With r2SCAN with HSE06 band edges, we obtain for N$_{O}$ in potassium lithium niobium oxide (KLi$_4$NbO$_5$) in P-1, #2 (most favourable growth environment for this defect, position 2i, (x, y, z) = (0.42, 0.71, 0.87)) (remark: further charges may be stable) an energy of defect formation with the Fermi level at the gap centre of 1.32 eV.
Calculations on Cmcm ZrTe5(021) on F-43m Li2AgSb(110) with r2SCAN+rVV10 yield a shortest nearest-neighbor distance across the interface of 2.68 Å and a dipole-induced potential shift at the interface of 1.14 eV.
Calculations on the Mg-Zn-In compound Mg$_6$ZnIn$_5$ in P2/m, #10 with r2SCAN meta-GGA yield a stiffness matrix element C$_{46}$ of -5.8 GPa.
Calculations on yttrium aluminum sulfide (Y$_3$AlS$_6$) in Pnnm, #58 with r2SCAN meta-GGA yield a shear modulus of elasticity of 48 GPa and an E-modulus of 123 GPa.
With r2SCAN meta-GGA, we obtain for niobium platinum nitride (Nb$_3$Pt$_2$N) in P4$_1$32, #213 (remark: metallic, and in good metals electrons carry most of the heat) a bulk-to-shear modulus ratio of 2.63, a longitudinal wave speed c$_L$ of 5.57 km s⁻¹, a v$_t$ of 2.80 km s⁻¹, an average speed of sound of 3.14 km s⁻¹, a Debye characteristic temperature of 383 K and a minimal lattice thermal conductivity (k$_{min}$) of 1.0 W/(m K).
With r2SCAN+rVV10 and r2SCAN, we obtain for HgBeTe2 in I-42d a ν of the strongest IR band of 435 cm^-1, an intensity of the strongest IR band of 565 km/mol, a sum of IR intensities of 1088 km/mol and a highest polar LO phonon frequency of 450 cm^-1.
Calculations on lanthanum cobalt indium carbide (La$_6$CoIn$_2$C) in R-3, #148 with r2SCAN meta-GGA yield a Fermi-level density of states of 0.71 per eV per atom.
With r2SCAN+rVV10, we obtain for a hcp Tl(10-11)/rhombohedral CdCl$_2$(0001) junction a shortest nearest-neighbor distance across the interface of 3.46 Å and a dipole-induced potential shift at the interface of -0.505 eV.
With DFT (PBEsol), we obtain for potassium lanthanum niobium oxide (KLa$_2$NbO$_6$) in C2/m, #12 (ε$_{biax}$ = -2% in the (001) plane) a computed min. direct gap of 3.716 eV.
Calculations on strontium platinum gallium silicide (SrPt$_2$GaSi) in P4/nmm, #129 with r2SCAN meta-GGA (remark: metallic, and in good metals electrons carry most of the heat) yield a bulk-to-shear modulus ratio of 3.94, a longitudinal wave speed c$_L$ of 3.97 km s⁻¹, a v$_t$ of 1.73 km s⁻¹, an average speed of sound of 1.95 km s⁻¹, a Debye characteristic temperature of 218 K and a minimal lattice thermal conductivity (k$_{min}$) of 0.58 W/(m K).
Calculations on In$_3$CuSb$_2$Te$_2$ in P-4m2, #115 with r2SCAN with spin–orbit coupling (remark: The undoped crystal's own electrons and holes change the coefficient by 10 μV/K or more up to 10¹⁹ per cm³ at 300 K, up to 10¹⁹ at 600 K and up to 10²⁰ at 900 K, and the second set's often at heavier doping and lower temperature too. Those values, of which some even have their sign reversed, hang on the gap, and on giving electrons and holes the same relaxation time. r2SCAN usually makes a gap too narrow) yield an intrinsic σ/τ along the a axis at room temperature of 0.35 ×10¹⁸ per Ω m s, an intrinsic σ/τ along the a axis at 600 K of 0.99 ×10¹⁸ per Ω m s, an intrinsic σ/τ along the a axis at 900 K of 2.2 ×10¹⁸ per Ω m s, a σ$_c$/τ (undoped, 600 K) of 0.98 ×10¹⁸ per Ω m s and a σ$_c$/τ (undoped, 900 K) of 2.1 ×10¹⁸ per Ω m s.
Calculations on H$_{i}$ in magnesium mercury sulfide (MgHg$_3$S$_4$) in P-43m, #215 with HSE06 hybrid DFT yield a transition level ε(+/0) measured from the VBM of 1.37 eV and a transition level ε(+/0) measured down from the CBM of 0.00 eV.
Calculations on sodium strontium phosphide (NaSrP) in P-62m, #189 with GW (G0W0 from r2SCAN) yield a computed bandgap energy of 2.48 eV.
With r2SCAN meta-GGA, we obtain for La2CSe in R-3m a La-5d N(E$_F$) per eV per La atom of 0.023, a La-4f N(E$_F$) per eV per La atom of 0.001, a C-2p N(E$_F$) per eV per C atom of 0.088 and a Se-4p N(E$_F$) per eV per Se atom of 0.009.
Calculations on potassium sodium zinc fluoride (KNa$_2$ZnF$_6$) in P2$_1$/c, #14 with r2SCAN meta-GGA yield a volume of 13.9 A^3/atom.
Calculations on europium molybdenum sulfide (EuMo$_6$S$_8$) in R-3, #148 with r2SCAN meta-GGA yield a total magnetic moment per atom of 0.41 Bohr magnetons per atom.
With r2SCAN+rVV10, we obtain for the Sr-Ca-Rh compound Sr$_3$CaRh in C222$_1$, #20 an interband contribution to ε$_2$ at 3 eV of 4.6 and an interband contribution to ε$_2$ at 5 eV of 1.8.
With r2SCAN+rVV10, we obtain for amorphous B75H25 at 1.286 g/cm³ (remark: a learned potential made the glass) a calculated pressure of -2.0 GPa.
Calculations on YScGa4 in Immm with r2SCAN meta-GGA yield an interband ε$_2$ averaged over 800–2500 nm of 12.
With HSE06 hybrid DFT, we obtain for the Hf-Ti-Zn-In compound HfTiZnIn in P4mm, #99 (ε$_{biax}$ = +2.4% in the (001) plane) a computed bandgap energy of 0.00 eV.
With r2SCAN, against HSE06's band edges, we obtain for Co$_{i}$ in barium yttrium oxide (Ba$_2$Y$_2$O$_5$) in C2/m, #12 an ionization energy of the deepest defect level, measured from the nearer band edge of 2.13 eV.
Calculations on the Ag-Zn-Ga compound Ag$_8$Zn$_3$Ga$_2$ in C2/m, #12 with r2SCAN meta-GGA yield a real permittivity ε′ at 633 nm of -15 and an imaginary permittivity ε″ at 633 nm of 20.
Calculations on a two-dimensional structure of CdPbBr$_2$I$_2$ in C2/m, #12 (layer count 3) with HSE06+D3(BJ) yield a computed min. direct gap of 3.665 eV.
With r2SCAN+U, we obtain for TlFeO₃ in Pnma a formation enthalpy of -1.26 eV atom⁻¹.
Calculations on europium chloride (EuCl$_3$) in P2$_1$/m, #11 with r2SCAN+rVV10 yield a computed lowest direct bandgap of 0.14 eV.
Calculations on LaMg2ZnP3 in P63/mmc with r2SCAN meta-GGA yield an E(VB) − E(VB−1) of 0.00 eV.
With r2SCAN meta-GGA, we obtain for the Y-Co-Ir-Ga compound Y$_2$CoIrGa$_4$ in Amm2, #38 a formation enthalpy of -0.66 eV atom⁻¹.
With r2SCAN+SOC, we obtain for the Ti-Sn compound Ti$_3$Sn in Pm-3m, #221 (ε$_{biax}$ = +1.2% in the (110) plane) a volume of 18.2 A^3/atom.
Calculations on manganese indium tin carbide (Mn$_4$InSnC$_2$) in P-6m2, #187 with r2SCAN meta-GGA yield a stiffness matrix element C$_{11}$ of 236 GPa, a stiffness matrix element C$_{12}$ of 69.7 GPa, a stiffness matrix element C$_{13}$ of 48.8 GPa, a stiffness matrix element C$_{33}$ of 195 GPa and a stiffness matrix element C$_{44}$ of 38.9 GPa.
With r2SCAN meta-GGA, we obtain for a (11-20) slab of Ag-Al compound Ag$_4$Al$_3$ in R-3m, #166 (film 5.8 angstroms in thickness) a work function φ of 4.16 eV.
With r2SCAN+rVV10, we obtain for lanthanum ruthenium telluride (La$_5$RuTe$_4$) in I4/m, #87 a number of 5s electrons per tellurium atom in filled states of 1.6, a centroid of the occupied Te 5s PDOS (E$_F$ = 0) of -11.95 eV, a number of 5p electrons per tellurium atom in filled states of 4.4 and a centroid of the occupied Te 5p PDOS (E$_F$ = 0) of -3.66 eV.
With r2SCAN meta-GGA, we obtain for the Eu-Ga compound Eu$_3$Ga$_8$ in Immm, #71 a volume of 21.9 A^3/atom. Measurements on it find a volume of 22.66 Å³/atom (diffraction).